Simulation summary

Crystal; Space group; System; Functional; Remark; Theoretical bandgap [eV]; experiment
t-hafnium dioxide; -; under biaxial strain of -3% in the (110) plane; WC; -; 4.37; unstrained HfO2 (phase not stated): band gap = 5.5 eV (bulk)
MnCrTi(PO4)3; R3c; -; HSE; -; 3.80; -
Ca1 O6 Pb2 Pt1; Cmmm; +4.5% strain applied along the [100] axis; LAK; -; 0.00; -
Au1 Ba1 Bi1; P-6m2; -; HSE; -; 0.00; -
Cu2 S2 Se2 Si1 Zn1; Pc; -; r²SCAN; -; 1.68; -
Au1 Ca2 Co3; R-3m; under biaxial strain of +2% in the (10-10) plane; BLYP; -; 0.00; -
Bi1 Cu1 Sr1 Te3; P2_1/m; -; HSE; -; 1.26; -
As6 B4 Ga1 In1; Cm; uniaxial strain ∥ [001]: -3%, transverse dimensions constant; PBE0; -; 1.41; -
(110) Bi1 Ir1 Sc1 surface; F-43m; 6.8 Å thick layer; r²SCAN; -; 0.00; -
Sc6WO12; R-3; +3.6% shear strain between [1-100] and [0001]; TPSSh; -; 4.23; -
F7 K3 Y1; Cm; -; HSE; -; 0.00; -
C2 Si3; R3m; -; r²SCAN; -; 0.00; -
hambergite (Be2(BO3)(OH)); -; -; GW (G0W0 from r²SCAN); -; 9.43; -
Na1 O6 Pb2 Rh1; R3; -; HSE; -; 0.00; -
C14H12Cl2F3NO5; P1; -; r²SCAN+rVV10; -; 3.72; -
LiNp2I8; P-1; -; HSE; -; 0.41; -
CaScTaCu2; I-4m2; -; HSE; doubtful: it relaxed to a cell whose proportions differ from the given one's by over 8%; 0.00; -
Ga3 Pt2 Sc3; P-62m; -; HSE12; -; 0.00; -
wolframite-type gallium orthotantalate; -; -; HSE; -; 5.17; band gap = 4.61 eV (powder, diffuse reflectance)
Ag2 Ba1; I4_1/amd; -; r²SCAN; -; 0.00; -
Cu1 Ga2 Rh4 Zn1; P4/mmm; -; HSE; -; 0.00; -
zinc telluride (ZnTe); Pa-3; -; HSE; -; 1.31; "ZnTe (phase not stated): band gap = 2.26 eV (300 K, direct; zincblende and wurtzite not distinguished)"
Al2 Ga1 In1; P4/mmm; -; HSE; -; 0.00; -
baddeleyite-type TiO2; P21/c; -; DD-RSH-CAM; -; 4.78; TiO2 (phase not stated): band gap = 3.0 eV (bulk)